Simulation summary

Compound	Symmetry	Case	Theory	Remark	Calculated band gap [eV]	experimental value
NbRuIrCo	Pmmm	+1.6% biaxial strain in the (001) plane	vdW-DF-C09	-	0.00	-
A15 V3Sn	-	-2.4% uniaxial strain along [111]	HSE06 hybrid DFT	-	0.00	unstrained V3Sn (Pm-3n): band gap 0 eV (a metal, no gap)
BaLaNS	Pca21	-	HSE06 hybrid DFT	-	2.22	-
C24H28F10N2O6	P-1	-	HSE06 hybrid DFT	-	4.48	-
Ba3SrPt4Ni4	Pmm2	-	DFT (PBEsol)	-	0.00	-
strontium peroxide	Cmcm	-	HSE06 hybrid DFT	-	4.46	-
Ho2MgTiO6	P21/c	-	DD-r2SCANH	4f levels left out	5.82	-
Ba6Ni3ScHfRuO18	R3m	-	r2SCAN+U	-	1.24	-
GeTe2	I-42d	-	HSE06 hybrid DFT	-	0.79	GeTe2 (amorphous): optical gap 0.85 eV (film, as-deposited, 100 nm thick, Tauc plot)
Ba3Ce2O6	C2/m	-	HSE06 hybrid DFT	-	1.15	-
BaCaFe4O7	Cc	-	HSE06 hybrid DFT	-	2.36	-
Cu2GeTe2Se	Imm2	-	r2SCAN meta-GGA	-	0.00	-